Calculations on Li19Cu2Zn3Si8 (space group #81) (pH: 7) with a Pourbaix diagram (r2SCAN, with tabulated energies of ions and oxides) yield an aqueous decomposition free energy ΔG_pbx at 1.23 V and pH 7 of 4.89 eV atom⁻¹, a fraction of non-O, non-H atoms dissolved or released as gas at pH 7 and 1.23 V of 94 % and a Pilling–Bedworth ratio for the O-containing solids formed at pH 7 and 1.23 V of 0.1.

With a Pourbaix diagram (r2SCAN, with tabulated energies of ions and oxides), we obtain for Y2O2(O2) (space group #12) (pH: 7) an aqueous decomposition free energy ΔG_pbx at 1.23 V and pH 7 of 0.18 eV atom⁻¹, a fraction of non-O, non-H atoms dissolved or released as gas at pH 7 and 1.23 V of 100 % and a Pilling–Bedworth ratio for the O-containing solids formed at pH 7 and 1.23 V of 0.0.

With a Pourbaix diagram (r2SCAN, with tabulated energies of ions and oxides), we obtain for Hg2Ta2O7 (space group Fd-3m) (pH: 7) an aqueous decomposition free energy ΔG_pbx at 1.23 V and pH 7 of 0.00 eV atom⁻¹, a fraction of non-O, non-H atoms dissolved or released as gas at pH 7 and 1.23 V of 0.00 % and a Pilling–Bedworth ratio for the O-containing solids formed at pH 7 and 1.23 V of 0.0.

Calculations on TiAsTe (space group Immm) (pH: 7) with a Pourbaix diagram (r2SCAN, with tabulated energies of ions and oxides) yield an aqueous decomposition free energy ΔG_pbx at 1.23 V and pH 7 of 5.34 eV atom⁻¹, a fraction of non-O, non-H atoms dissolved or released as gas at pH 7 and 1.23 V of 67 % and a Pilling–Bedworth ratio for the O-containing solids formed at pH 7 and 1.23 V of 0.5.